Computed values

According to r²SCAN, KUCuS3 [Cmcm] has an average volume per atom of 23.9 Å3/atom. Experimentally, KUCuS3 (Cmcm) has a volume of 23.66 Å³/atom (293 K, diffraction).